composition, source, conventional cell volume [Å³]
"Cs3Sb2I9 (P-3m1, 14 atoms per cell, diffraction)", experimental, 640.2